First-principles data

Within DFT-r2SCAN, AcI [P6_3/mmc] is found to have a phonon-limited resistivity at 300 K along the best direction of 20.13 μΩ cm, a ratio of the highest to the lowest resistivity by direction of 9.51, a phonon-limited resistivity at 77 K by Ziman's formula in r2SCAN of 6.44 μΩ cm, a rise of the phonon-limited resistivity with temperature at 300 K in r2SCAN of 0.34 % per K, a Drude lifetime of the electrons at 300 K in r2SCAN of 20.7 fs and a plasma energy in r2SCAN of 2.87 eV. LiTaMoO6 [P2_1/c] (gap: G0W0, wavelength: 285, thickness: 500) was studied in DFT-r2SCAN, where its calculated Kane energy of the transition across the least direct gap equals 0.32 eV. Within DFT-PBE, FeF4 [I4_1md] is found to have a largest atomic moment of 2.81 μB, a magnetisation of 0.00 T and a lead of parallel spins over the best other order of -27 meV per magnetic atom. Within DFT-PBE, PtB [P-3m1] is found to have a net magnetic moment of 0.00 μB/atom. Within HSE06+D3, Na9H4F5 [C2/m] is found to have a volume of 12.1 Å³/atom. ordered RbI0.25Cl0.75 [Pm-3m] was studied in PBEsol0, where its calculated band gap equals 6.15 eV. Cs2LiNbS4 [C2] was studied in DFT-r2SCAN, where its density equals 3.13 g/cm³, its energy above competing phases equals 6 meV/atom and its cohesive energy equals 4.13 eV/atom. YSn [Cmcm] (compare: elements) was studied in DFT (LDA), where its volume in LDA equals 25.81 Å³ per atom and its formation energy in LDA equals -0.865 eV per atom. Within DFT-PBEsol, a neutral O vacancy (3-fold site) in monoclinic HfO2 [P21/c] (24-atom cell, O-rich) (remark: doubtful) is found to have a formation energy of 6.69 eV. When SnTe (Fm-3m) is measured, the volume is 31.11 Å³/atom (diffraction). rock-salt SnTe [Fm-3m] was studied in DFT-r2SCAN, where its volume equals 32.2 Å³/atom. Sn in +1% strained Ge(001) in the presence of H (Δμ = 0 eV) was studied in DFT-r2SCAN, where its surface energy equals 0.410 J/m², its mean surface stress equals 0.322 N/m, its distance to a phase boundary equals 0.034 eV and its segregation energy equals -0.0905 eV. Within DFT-PBE, NiGa2 [Fm-3m] is found to have a density of 7.09 g/cm³, an energy above competing phases of 41 meV/atom, a cohesive energy of 3.65 eV/atom and a states at Fermi level of 0.42 per eV per atom.